Simulation summary

r²SCAN+D3(BJ) run on AsGa3In2Sb4 in R3m, #160 finished: heat of formation = -0.23 eV atom⁻¹
MS-PBEl run on Cd3HgS2Se2 in R3m, #160 finished: heat of formation = -0.48 eV atom⁻¹
r²SCAN run on IrSn3 in Cmce, #64 finished: heat of formation = -0.17 eV atom⁻¹
r²SCAN+rVV10 run on C12H16N2O5 in P-1 finished: heat of formation = -0.41 eV atom⁻¹
MS1 run on MoNbSi4 in C2/m, #12 finished: heat of formation = -0.32 eV atom⁻¹
r²SCAN run on MgSO4 in Cmcm, no spin finished: heat of formation = -2.12 eV atom⁻¹ [measured: MgSO4 (Cmcm): formation enthalpy = -1284.9 kJ/mol (298 K)]
PBEsol run on Mg4O5V in I4/m, #87 (remark: not the ground state) finished: heat of formation = -2.51 eV atom⁻¹
LAK run on cotunnite-type tin dichloride in Pnma, #62 finished: heat of formation = -1.27 eV atom⁻¹ [measured: formation enthalpy = -325.1 kJ/mol (298 K, tabulated standard enthalpy of formation)]
r²SCAN run on KMgP in P4/nmm finished: heat of formation = -0.81 eV atom⁻¹
r²SCAN run on O5Rb4Ru in C2, #5 finished: heat of formation = -1.44 eV atom⁻¹
r²SCAN+rVV10 run on magnesium indium telluride (MgIn2Te4) in I-4, #82 finished: heat of formation = -0.61 eV atom⁻¹
PBEsol run on Li7Zn2P in R3m finished: heat of formation = -0.32 eV atom⁻¹
r²SCAN run on HfO6W2 in Pbcn, #60 finished: heat of formation = -2.63 eV atom⁻¹
r²SCAN run on CdMgY in P-62m, #189 finished: heat of formation = -0.30 eV atom⁻¹
MACE-MPA-0 (machine-learned potential) run on ScAgZnAl in F-43m finished: heat of formation = -0.32 eV atom⁻¹
r²SCAN run on Pd6AuZn2 in Fmmm finished: heat of formation = -0.32 eV atom⁻¹
PBEsol run on MgCdZn2O4 in Cmmm finished: heat of formation = -1.62 eV atom⁻¹
optB88-vdW run on SrZn4Ge3 in P4/mmm (remark: doubtful: it includes the strain energy of another functional's geometry) finished: heat of formation = -0.19 eV atom⁻¹
r²SCAN run on AuSc2Tc in Fm-3m, #225 finished: heat of formation = -0.54 eV atom⁻¹
r²SCAN run on Ca2Pt3AgSn4 in P-4m2 finished: heat of formation = -0.68 eV atom⁻¹
SOGGA11 run on W2NbSb in P42/mmc finished: heat of formation = 0.13 eV atom⁻¹
r²SCAN+rVV10 run on indium monophosphide (InP) in P4_2/mnm, #136 finished: heat of formation = -0.27 eV atom⁻¹ [measured: InP (F-43m): formation enthalpy = -88.7 kJ/mol (298 K)]
r²SCAN+rVV10 run on Al2Na2SSe5Si2Te2 in P-1, #2 finished: heat of formation = -0.82 eV atom⁻¹
r²SCAN+U run on hexagonal uranous-uranic oxide, NSP calculation finished: heat of formation = -3.23 eV atom⁻¹ [measured: U3O8 (alpha): formation enthalpy = -3574.8 kJ/mol (298 K)]
r²SCAN run on Ga3Pd in P4_2/mnm, #136 finished: heat of formation = -0.18 eV atom⁻¹
r²SCAN run on LiP2Pd4 in Cmmm, #65 finished: heat of formation = -0.58 eV atom⁻¹
r²SCAN run on calcium magnesium orthosilicate olivine finished: heat of formation = -3.22 eV atom⁻¹ [measured: formation enthalpy = -2253.1 kJ/mol (monticellite, 298 K)]
r²SCAN+rVV10 run on C16H18ClNO3 in P-1, #2 finished: heat of formation = -0.23 eV atom⁻¹
vdW-DF3-opt2 run on Mg4O5Zn in C2/m, #12 finished: heat of formation = -2.64 eV atom⁻¹
BEEF-vdW run on InN5Sc3Y in Imm2, #44 finished: heat of formation = -1.37 eV atom⁻¹
r²SCAN run on HoAgZrS4 in Imma finished: heat of formation = -1.68 eV atom⁻¹
r²SCAN run on Al2H2N9Ti6 in P-3m1, #164 finished: heat of formation = -1.59 eV atom⁻¹